DFT results

Within HSE06, BaPoO3 (space group P4/mbm) is found to have a calculated density of 7.77 g/cm3 and a formation energy with respect to competing phases of 18 meV atom⁻¹. Within HSE06, monoclinic Li2Cd2GePo5 (space group #5) is found to have a theoretical electronic band gap of 0.8 eV. Within PET-OMAD, quasi-harmonic to first order (on a structure that the potential relaxed and DFT didn't), tetragonal KBa2SbO (space group #123) is found to have an average linear thermal expansion coefficient at 300 K (machine-learning potential) of 34.4 10⁻⁶/K, an α_a(300 K) from a machine-learned interatomic potential of 19.4 10⁻⁶/K, a coefficient of thermal expansion in the b direction at 300 K calculated with a machine learning interatomic potential of 19.4 10⁻⁶/K and a thermal expansion coefficient along the c axis at 300 K from a machine-learned potential of 64.5 10⁻⁶/K. Within phonons alone in r2SCAN, at 300 K, trigonal Li2Pd3Ag (space group #164) is found to have a r2SCAN electron mean free path at 300 K of 30.5 nm. rhombohedral MnHfO3 (space group #161) was studied in r2SCAN+U, where its calculated density equals 7.76 g/cm3 and its formation energy with respect to competing phases equals 15 meV atom⁻¹. α-GeTe (space group R3m) (-3% biaxial strain in the (0001) plane) was studied in PBEsol, where its length of lattice vector a equals 4.035 Å, its cell parameter along the c axis equals 10.78 Å, its calculated density equals 6.565 g/cm3, its mean nearest-neighbour (NN) spacing equals 2.790 Å, its shortest center-to-vertex distance in the Ge coordination polyhedron equals 2.790 Å and its longest Ge bond length in the first coordination shell equals 3.108 Å. Measurements on unstrained GeTe (R3m) find a = 4.173, c = 10.691 Å (300 K, diffraction) and a density of 6.2 g/cm³ (approximate). Within PBE, a MoPt2-type VPt2(110) slab is found to have a surface energy γ of 1.9 J/m^2. monoclinic HgWO4 (mercuric tungstate) (space group #15) was studied in r2SCAN+D4, where its calculated density equals 9.19 g/cm3 and its formation energy with respect to competing phases equals 6 meV atom⁻¹. When it is measured, the density is 9.212 g/cm³ (monoclinic).